DFT results

Within vdW-DF-cx, Ge<sub>4</sub>Te<sub>3</sub>S (R3m) is found to have a calculated density of 5.71 g/cc and an energy above the lowest-energy combination of other phases of 41 meV per atom.
Within vdW-DF-cx, In<sub>3</sub>Ga<sub>2</sub>Al<sub>2</sub>As<sub>7</sub> (I-4m2) (remark: doubtful: it includes the strain energy of another functional's geometry) is found to have a formation energy from the elements of -0.26 eV per atom.
Within r²SCAN, K<sub>4</sub>SiGeAs<sub>4</sub> (I222) is found to have an electron effective mass of 1.15 mₑ.
Within r2SCAN+rVV10, C<sub>10</sub>H<sub>12</sub>O<sub>14</sub>Y<sub>2</sub> (P-1) is found to have a bulk modulus B<sub>0</sub> of 25 GPa.
A neutral S vacancy defect in Mo<sub>15</sub>S<sub>19</sub> (P6<sub>3</sub>/m) (4e (0, 0, 0.16), S-rich environment) was studied in r²SCAN, where its formation energy of the unrelaxed defect equals 2.83 eV.
MgZn2-type ZrTc<sub>2</sub> was studied in r²SCAN, where its cell volume per atom equals 17.0 Å3/atom. In experiments on it, the volume is 17.01 Å³/atom (diffraction).
Within r2SCAN+rVV10, the tetragonal InGaSb<sub>2</sub>(100) [zincblende (110)]/cubic RuSi(100) interface is found to have a work of interfacial separation of 1.72 J m⁻², a shortest nearest-neighbour distance across the interface of 2.40 angstrom and an interfacial dipole shift of -0.40 eV.
orthorhombic IrNiPd4 (Amm2) (-1.5% biaxial strain in the (001) plane) was studied in PBEsol+DMFT, where its maximum long-time d-shell magnetic moment in the paramagnetic phase equals 0.761 μB and its maximum short-time (τ = 0) d-shell moment equals 1.033 μB.
LaMn<sub>3</sub>Cr<sub>4</sub>O<sub>12</sub> (Im-3) was studied in r2SCAN+U, where its lanthanum electric field gradient (V<sub>zz</sub>) equals 0.00 ×10²¹ V/m², its manganese electric field gradient (V<sub>zz</sub>) equals 9.41 ×10²¹ V/m², its asymmetry parameter of the electric field gradient at Mn equals 0.26, its absolute value of eQV_zz/h at the manganese nucleus equals 75.1 MHz, its highest-frequency Mn NQR line equals 22.2 MHz and its chromium electric field gradient (V<sub>zz</sub>) equals -0.125 ×10²¹ V/m².
scheelite-type CaMoO<sub>4</sub> (+1.5% axial strain in the [110] direction) was studied in r²SCAN, where its lowest optical phonon frequency at Γ (imaginary shown as negative) equals 115.3 1/cm.
I-42d MgSiAs2(101) on I-42d AgAlSe2(101), fit 3 was studied in r2SCAN+rVV10 with HSE06 band edges (remark: this method missed its lab check), where its VBM of the film relative to the substrate equals 0.15 eV and its CBM of the film relative to the substrate equals -0.41 eV.
langasite-type Ca<sub>3</sub>Al<sub>3</sub>TaSi<sub>2</sub>O<sub>14</sub> was studied in r²SCAN, where its bulk modulus B<sub>0</sub> equals 114 GPa.
Within r2SCAN+rVV10 with HSE06 band edges, a Ni-on-Zn substitution in HgZnSe<sub>2</sub> (I-42d) is found to have a no. of unpaired electrons for defect charge +1 of 3 and a no. of unpaired electrons for defect charge 0 of 2.
Within r2SCAN+rVV10, the face-centered cubic Au(111)/tetragonal MoO<sub>2</sub>(101) interface is found to have a work of interfacial separation of 1.47 J m⁻² and a shortest nearest-neighbour distance across the interface of 2.85 angstrom.
Within r2SCAN+U, VO<sub>2</sub>Te (C2/m) is found to have a magnetisation μ<sub>0M</sub> of 0.49 T and a spin polarization P at the Fermi energy of 49 %.
Within LDA, alpha′-Ga<sub>2</sub>S<sub>3</sub> (Cc) (under +2.25% shear between [001] and [010]) is found to have a directionally averaged hole effective mass (harmonic mean) of 0.773 mₑ.